Ga3Rh4Y2 [Cmce, orthorhombic] by r2SCAN => distance to the convex hull 0.0 meV per atom, cohesive energy E_c 5.19 eV atom⁻¹, density of states at the Fermi energy 0.33 per eV per atom, γ_bare 6.93 mJ/(mol K²), density 8.69 g cm⁻³
SnGa4In4 [I4/mmm, tetragonal] by r2SCAN => distance to the convex hull 116 meV per atom, cohesive energy E_c 2.57 eV atom⁻¹, density of states at the Fermi energy 0.36 per eV per atom, γ_bare 7.56 mJ/(mol K²), density 6.92 g cm⁻³, formation energy with SOC 0.117 eV atom⁻¹
AgRhSr2 [P4/mmm, tetragonal] by r2SCAN => distance to the convex hull 83 meV per atom, cohesive energy E_c 3.16 eV atom⁻¹, density of states at the Fermi energy 0.29 per eV per atom, γ_bare 2.72 mJ/(mol K²), density 6.12 g cm⁻³
Ga4Ti2Er [I4/mmm, tetragonal] by r2SCAN => distance to the convex hull 7 meV per atom, density of states at the Fermi energy 0.50 per eV per atom, γ_bare 8.33 mJ/(mol K²), density 7.37 g cm⁻³, net non-4f magnetic moment 0.00 μB per formula unit [measured: density = 7.32 g/cm³ (YbMo2Al4 type, X-ray density, powder diffraction)]
Ni9Co2Cr [P4/mmm, tetragonal] by r2SCAN => distance to the convex hull 35 meV per atom, cohesive energy E_c 4.54 eV atom⁻¹, density of states at the Fermi energy 1.09 per eV per atom, γ_bare 30.8 mJ/(mol K²), density 8.95 g cm⁻³
C15 Ir2Np by r2SCAN => distance to the convex hull 0.0 meV per atom, cohesive energy E_c 6.92 eV atom⁻¹, density of states at the Fermi energy 1.17 per eV per atom, γ_bare 8.25 mJ/(mol K²), density 19.04 g cm⁻³, formation energy with SOC -0.726 eV atom⁻¹ [measured: Sommerfeld coefficient = 230.1 mJ/(mol K²) (in the normal state above the Néel temperature)]
GaCu7Ca2 [P-4m2, tetragonal] by r2SCAN => distance to the convex hull 112 meV per atom, cohesive energy E_c 3.51 eV atom⁻¹, density of states at the Fermi energy 0.43 per eV per atom, γ_bare 10.2 mJ/(mol K²), density 6.03 g cm⁻³
MgSb2 [Immm, orthorhombic] by r2SCAN+rVV10 => distance to the convex hull 140 meV per atom, cohesive energy E_c 2.60 eV atom⁻¹, density of states at the Fermi energy 0.37 per eV per atom, γ_bare 2.61 mJ/(mol K²), density 5.73 g cm⁻³, formation energy with SOC -0.134 eV atom⁻¹
Zr3GeC2 [P6_3/mmc, hexagonal] by r2SCAN => distance to the convex hull 0.0 meV per atom, cohesive energy E_c 7.00 eV atom⁻¹, density of states at the Fermi energy 0.26 per eV per atom, γ_bare 3.72 mJ/(mol K²), density 6.64 g cm⁻³
Al3FeSc3Ge2 [P-62m, hexagonal] by r2SCAN => distance to the convex hull 0.0 meV per atom, cohesive energy E_c 4.61 eV atom⁻¹, density of states at the Fermi energy 0.16 per eV per atom, γ_bare 3.42 mJ/(mol K²), density 4.53 g cm⁻³
InNbTa2 [P4/mmm, tetragonal] by r2SCAN => distance to the convex hull 72 meV per atom, cohesive energy E_c 6.17 eV atom⁻¹, density of states at the Fermi energy 0.45 per eV per atom, γ_bare 4.24 mJ/(mol K²), density 12.75 g cm⁻³, formation energy with SOC 0.003 eV atom⁻¹
IrRhMgSc [F-43m, cubic] by r2SCAN => distance to the convex hull 9 meV per atom, cohesive energy E_c 5.38 eV atom⁻¹, density of states at the Fermi energy 0.40 per eV per atom, γ_bare 3.80 mJ/(mol K²), density 9.67 g cm⁻³, formation energy with SOC -0.790 eV atom⁻¹
Pt3Rh3V2 [P-6m2, hexagonal] by r2SCAN => distance to the convex hull 18 meV per atom, cohesive energy E_c 5.80 eV atom⁻¹, density of states at the Fermi energy 0.82 per eV per atom, γ_bare 15.52 mJ/(mol K²), density 14.73 g cm⁻³, formation energy with SOC -0.460 eV atom⁻¹
Bi3Ba2Sb2 [C2/m, monoclinic] by r2SCAN+rVV10 => distance to the convex hull 104 meV per atom, cohesive energy E_c 3.16 eV atom⁻¹, density of states at the Fermi energy 0.40 per eV per atom, γ_bare 6.65 mJ/(mol K²), density 7.53 g cm⁻³, formation energy with SOC -0.640 eV atom⁻¹
CdI2-type hafnium(IV) telluride (HfTe2) by r2SCAN+rVV10 => distance to the convex hull 0.0 meV per atom, cohesive energy E_c 4.88 eV atom⁻¹, density of states at the Fermi energy 0.12 per eV per atom, γ_bare 0.87 mJ/(mol K²), density 7.78 g cm⁻³, formation energy with SOC -0.977 eV atom⁻¹
Y3MgAg3In2 [Amm2] by r2SCAN => distance to the convex hull 7 meV per atom, cohesive energy E_c 3.50 eV atom⁻¹, density of states at the Fermi energy 0.63 per eV per atom, γ_bare 13.41 mJ/(mol K²), density 6.69 g cm⁻³
SnBaAs2 [I4/mcm, tetragonal] by r2SCAN+rVV10 => distance to the convex hull 1 meV per atom, cohesive energy E_c 3.75 eV atom⁻¹, density of states at the Fermi energy 0.02 per eV per atom, γ_bare 0.20 mJ/(mol K²), density 6.00 g cm⁻³, formation energy with SOC -0.795 eV atom⁻¹
PtRh3Fe4 [Pmma, orthorhombic] by r2SCAN => distance to the convex hull 45 meV per atom, cohesive energy E_c 5.30 eV atom⁻¹, density of states at the Fermi energy 0.77 per eV per atom, γ_bare 14.56 mJ/(mol K²), density 11.11 g cm⁻³, formation energy with SOC -0.212 eV atom⁻¹
HfZrV2As2 [I4mm] by r2SCAN => distance to the convex hull 7 meV per atom, cohesive energy E_c 5.45 eV atom⁻¹, density of states at the Fermi energy 0.50 per eV per atom, γ_bare 7.14 mJ/(mol K²), density 8.71 g cm⁻³, formation energy with SOC -0.925 eV atom⁻¹
Al8YLa3 [R3m, rhombohedral] by r2SCAN => distance to the convex hull 13 meV per atom, cohesive energy E_c 4.26 eV atom⁻¹, density of states at the Fermi energy 0.67 per eV per atom, γ_bare 19.1 mJ/(mol K²), density 4.57 g cm⁻³
Sn2NpTl3S6 [C2/m, monoclinic] by r2SCAN+rVV10 => distance to the convex hull 44 meV per atom, cohesive energy E_c 3.92 eV atom⁻¹, density of states at the Fermi energy 0.40 per eV per atom, γ_bare 11.3 mJ/(mol K²), density 6.80 g cm⁻³, formation energy with SOC -0.768 eV atom⁻¹
Zn6TaZr2 [P6/mmm, hexagonal] by r2SCAN => distance to the convex hull 86 meV per atom, cohesive energy E_c 3.35 eV atom⁻¹, density of states at the Fermi energy 0.67 per eV per atom, γ_bare 14.31 mJ/(mol K²), density 8.58 g cm⁻³, formation energy with SOC -0.217 eV atom⁻¹
Ag3NpI2Br6 [C2/m] by r2SCAN+rVV10 => distance to the convex hull 26 meV per atom, cohesive energy E_c 3.03 eV atom⁻¹, density of states at the Fermi energy 0.43 per eV per atom, γ_bare 12.2 mJ/(mol K²), density 5.86 g cm⁻³, formation energy with SOC -0.850 eV atom⁻¹
LaY3Pd12 [P4/mmm] by r2SCAN => distance to the convex hull 1 meV per atom, cohesive energy E_c 4.96 eV atom⁻¹, density of states at the Fermi energy 0.27 per eV per atom, γ_bare 10.1 mJ/(mol K²), density 9.98 g cm⁻³
Ga7AgEu2 [P-4m2, tetragonal] by r2SCAN => distance to the convex hull 0.0 meV per atom, cohesive energy E_c 3.20 eV atom⁻¹, density of states at the Fermi energy 0.33 per eV per atom, γ_bare 7.8 mJ/(mol K²), density 7.41 g cm⁻³
Sr5Au4Ge [P4/mmm] by r2SCAN => distance to the convex hull 82 meV per atom, cohesive energy E_c 3.37 eV atom⁻¹, density of states at the Fermi energy 0.59 per eV per atom, γ_bare 13.9 mJ/(mol K²), density 7.76 g cm⁻³, formation energy with SOC -0.712 eV atom⁻¹
UEu2O5 [C2/c, monoclinic] by r2SCAN => distance to the convex hull 1 meV per atom, cohesive energy E_c 6.51 eV atom⁻¹, density of states at the Fermi energy 1.07 per eV per atom, γ_bare 20.16 mJ/(mol K²), density 8.31 g cm⁻³, formation energy with SOC -3.539 eV atom⁻¹
PuSr3Te4 [P4/mmm, tetragonal] by r2SCAN+rVV10 => distance to the convex hull 27 meV per atom, cohesive energy E_c 4.31 eV atom⁻¹, density of states at the Fermi energy 0.21 per eV per atom, γ_bare 4.00 mJ/(mol K²), density 5.92 g cm⁻³, formation energy with SOC -1.825 eV atom⁻¹
Sn3RhLa2 [Cm, monoclinic] by r2SCAN => distance to the convex hull 85 meV per atom, cohesive energy E_c 4.63 eV atom⁻¹, density of states at the Fermi energy 0.75 per eV per atom, γ_bare 10.62 mJ/(mol K²), density 7.69 g cm⁻³, formation energy with SOC -0.785 eV atom⁻¹
Pt3Tc [I4/mmm, tetragonal] by r2SCAN => distance to the convex hull 54 meV per atom, cohesive energy E_c 5.95 eV atom⁻¹, density of states at the Fermi energy 0.57 per eV per atom, γ_bare 5.36 mJ/(mol K²), density 18.92 g cm⁻³, formation energy with SOC -0.109 eV atom⁻¹
Ni2Mo [Cmcm, orthorhombic] by r2SCAN => distance to the convex hull 2 meV per atom, cohesive energy E_c 5.03 eV atom⁻¹, density of states at the Fermi energy 0.49 per eV per atom, γ_bare 3.48 mJ/(mol K²), density 9.83 g cm⁻³
Cr2CaK3Cl9 [P-3m1, trigonal] by r2SCAN+U+rVV10 => distance to the convex hull 62 meV per atom, density of states at the Fermi energy 0.06 per eV per atom, γ_bare 2.0 mJ/(mol K²), density 2.50 g cm⁻³